{"formula": "LaFeRhSi₂", "sg": "I-4m2", "xc": "r2SCAN", "V/N [Å³ per atom]": 17}
{"formula": "FeNi₃", "sg": "Pnma", "xc": "r2SCAN", "electric field gradient Vzz at Fe [×10²¹ V/m²]": 1.81, "ηQ(Fe)": 0.80}
{"formula": "baddeleyite-type NbON", "xc": "HSE06", "computed energy gap [eV]": 2.8, "experiment": "NbON (P21/c): band gap = 2.1 eV (film)"}
{"formula": "CrTiIrO₆", "sg": "P4₂nm", "xc": "r2SCAN+U", "electric field gradient Vzz at Cr [×10²¹ V/m²]": 1.72, "absolute value of the nuclear quadrupole coupling constant of chromium [MHz]": 6.25, "max. NQR freq. (Cr) [MHz]": 3.15, "electric field gradient Vzz at Ti [×10²¹ V/m²]": 2.28, "ηQ(Ti)": 0.22}